DFT results

| Formula | Space group | Case | Method | SCPH atomic volume at 300 K using a machine learning interatomic potential [Å³ per atom] | Vibrational entropy at 300 K from SCPH with a machine-learning potential [J/(mol K)] | experiment |
|---|---|---|---|---|---|---|
| rubidium thallium oxide RbTlO2 | R-3m | temperature: 300 | PET-OMAD, anharmonic (SCPH), at 300 K (on a structure that the potential relaxed and DFT didn't) | 16.91 | 126.0 | - |
| silver calcium bromide AgCaBr3 | P-6c2 | temperature: 300 | PET-OMAD, anharmonic (SCPH), at 300 K (on a structure that the potential relaxed and DFT didn't) | 29.37 | 238.0 | - |
| CsMgAlF6 | Imma | temperature: 300 | PET-MAD, anharmonic (SCPH), at 300 K, on a structure that the potential relaxed and DFT didn't | 14.38 | 210.6 | - |
| Ba2NF | R-3m | temperature: 300 | PET-OMAD, anharmonic (SCPH), at 300 K (on a structure that the potential relaxed and DFT didn't) | 22.95 | 154.4 | - |
| potassium sodium gold telluride KNa2AuTe | I4mm | temperature: 300 | PET-OMAD, anharmonic (SCPH), at 300 K (on a structure that the potential relaxed and DFT didn't) | 31.55 | 236.5 | - |
| PdH | Fm-3m | temperature: 300 | PET-OMAD, anharmonic (SCPH), at 300 K (on a structure that the potential relaxed and DFT didn't) | 8.66 | 43.8 | volume 8.12 Å³/atom (diffraction) |
| silver calcium cadmium iodide Ag2CaCdI6 | R-3 | temperature: 300 | PET-OMAD, anharmonic (SCPH), at 300 K (on a structure that the potential relaxed and DFT didn't) | 34.17 | 532 | - |
| Tl2MnF6 | F-43m | temperature: 300 | PET-OMat, anharmonic (SCPH), at 300 K (on a structure that the potential relaxed and DFT didn't) | 18.33 | 319.5 | - |